DFT results

We ran r²SCAN + spin-orbit coupling on HgCu₂SiTe₂S₂ (C2, #5) (remark: The undoped crystal's own electrons and holes change the coefficient by 10 μV/K or more up to 10¹⁸ per cm³ at 600 K and up to 10¹⁹ at 900 K, and the second set's often at heavier doping and lower temperature too. Those values, of which some even have their sign reversed, hang on the gap, and on giving electrons and holes the same relaxation time. r2SCAN usually makes a gap too narrow. HSE06 gives these bands a gap of 0.96 eV) and found that its zero-doping Seebeck coefficient at 300 K in the third most conductive principal direction is -584 uV/K, its zero-doping Seebeck coefficient at 600 K in the third most conductive principal direction is -316 uV/K and its zero-doping Seebeck coefficient at 900 K in the third most conductive principal direction is -160 uV/K.
In the lab, TlI (Cmcm) shows a volume of 38.86 Å³/atom (diffraction). We ran r²SCAN+rVV10 on TlI (Cmcm) and found that its mean atomic volume is 38.2 Å³/atom.
We ran r²SCAN+U on Ba₁₄Fe₆O₄₃As₈ (C2, #5) and found that its mean atomic volume is 15.2 Å³/atom.
When barium gallate (BaGa₂O₄) (P2₁, #4) (in the SrGa₂O₄ lattice) is calculated with r²SCAN+D4, the average high-frequency dielectric constant is 3.312 and the orientationally averaged refractive index in the long-wavelength limit is 1.820.
When RbBS₂ (R3̄c, #167) is calculated with HISS+SOC, the theoretical energy band gap is 4.38 eV.
When Al₂ScYN₄ (C2/m, #12) (+4.5% equibiaxial strain in (001)) is calculated with r²SCAN, the lattice constant a is 10.65 Å, the unit-cell edge length b is 3.232 Å, the unit-cell parameter c is 5.323 Å, the density is 4.530 g cm⁻³, the mean nearest-neighbor separation is 2.071 Å and the shortest center-to-vertex distance in the Al coordination polyhedron is 1.973 Å.
When the point defect Sn_Ge in SnBe₂GeP₄ (I4̄, #82) (growth conditions giving the lowest defect formation energy) is calculated with r²SCAN with HSE06 band edges, the defect formation energy E^f for a mid-gap Fermi level is 0.02 eV.
We ran PET-OMat-S (machine-learned potential) on Ni₃Hf₅ (P4/mmm, #123) and found that its modulus of rigidity (Hill average) is 43.54 GPa, its VRH-averaged elastic modulus E is 117.5 GPa, its elastic constant C11 is 191.3 GPa, its elastic constant C12 is 90.73 GPa, its elastic constant C13 is 109.0 GPa and its elastic constant C33 is 166.0 GPa.
Experimentally, ZnO (wurtzite, P63mc) has a zone-centre LO phonon of 574 cm⁻¹ (A1, bulk sample, Raman spectroscopy). When zinc oxide (ZnO) (P6₃mc, #186) is calculated with r²SCAN, the maximum polar LO phonon wavenumber is 562 cm⁻¹.
We ran r²SCAN+rVV10 with HSE06 band edges on InS(101) (Pnnm) on top of ZnGa₂O₄(111) (Fd3̄m) and found that its valence band offset E_v(InS) − E_v(ZnGa₂O₄) is 1.97 eV and its conduction band offset E_c(InS) − E_c(ZnGa₂O₄) is -0.559 eV.
When SnIn₄MgS₈ (R3m, #160) is calculated with r²SCAN, the interband ε_2 at 3 eV is 4.1 and the interband ε_2 at 5 eV is 9.0.
We ran r²SCAN+rVV10 on BaSrPtSi (R3m) and found that its interband ε_2 at 3 eV is 3.1 and its interband ε_2 at 5 eV is 4.1.
We ran HSE06 + spin-orbit coupling on Au2AsP2 (C2/m) and found that its smallest principal value of intrinsic σ/τ at 300 K is 0.38 ×10¹⁸ per Ω m s, its smallest principal value of intrinsic σ/τ at 600 K is 1.1 ×10¹⁸ per Ω m s and its smallest principal value of intrinsic σ/τ at 900 K is 2.0 ×10¹⁸ per Ω m s.
We ran r²SCAN on Rh₂PdZnO₆ (Cmmm, #65) and found that its theoretical energy band gap is 0.00 eV.
We ran r²SCAN on ZrHf₃As₄ (P3m1, #156) and found that its minimum Hf–As interatomic distance is 2.64 Å and its minimum Zr–As interatomic distance is 2.67 Å.
When ZnGeO3 (Amm2) is calculated with r²SCAN (remark: signs depend on the cell's orientation), the linear EO (Pockels) coefficient r33 is -1.11 pm/V, the linear EO (Pockels) coefficient r42 is -1.08 pm/V, the linear EO (Pockels) coefficient r23 is -0.63 pm/V, the linear EO (Pockels) coefficient r51 is -0.06 pm/V and the linear EO (Pockels) coefficient r13 is 0.04 pm/V.